When TaVN (space group P3m1, #156) is calculated with DFT-PBEsol, the volume is 11.8 Å³/atom.

We ran DFT-PBEsol on Pt3C2O2 (space group P-31m, #162) and found that its volume is 16.2 Å³/atom.

We ran DFT (r2SCAN) on NaC4N3 (space group P6322, #182) and found that its volume is 15.0 Å³/atom.

We ran DFT (r2SCAN) on NbCo2Al (space group P4/mmm) and found that its volume is 12.6 Å³/atom.

We ran r2SCAN+rVV10 on MoO(SeO3)2 (space group P1, #1) and found that its volume is 14.1 Å³/atom.

We ran DFT (r2SCAN) on Y4Pt3 (space group I-43d, #220) and found that its volume is 23.6 Å³/atom.

When NiHg (space group Pm-3m, #221) is calculated with DFT-PBEsol, the volume is 14.7 Å³/atom. As measured, NiHg (P4/mmm) has a volume of 13.98 Å³/atom (diffraction).

When HgZn2S2Te (space group P3m1, #156) is calculated with Stillinger-Weber (force field), the volume is 24.5 Å³/atom.

When SiC (space group P-6m2, #187) is calculated with DFT (LDA), the volume is 13.2 Å³/atom. Experimentally, SiC (R3m) has a volume of 10.33 Å³/atom (diffraction).

We ran DFT (r2SCAN) on ReP3 (space group Pnma) and found that its volume is 15.5 Å³/atom.

When Pu3B2 (space group Amm2, #38) is calculated with DFT-PBE, the volume is 16.3 Å³/atom.

When K2Ag2F9 (space group C2/m, #12) is calculated with DFT (r2SCAN), the volume is 17.3 Å³/atom.

When LiZrTe2 (space group R-3m) is calculated with hybrid DFT (HSE06), the volume is 24.8 Å³/atom.

When NaPt4B4 (space group I4/m) is calculated with DFT-PBE, the volume is 13.6 Å³/atom.

We ran r2SCAN+rVV10 on LiMgCl3 (space group C2/m) and found that its volume is 20.9 Å³/atom.

When Cs2NiSe4 (space group C2/m) is calculated with r2SCAN+rVV10, the volume is 31.9 Å³/atom.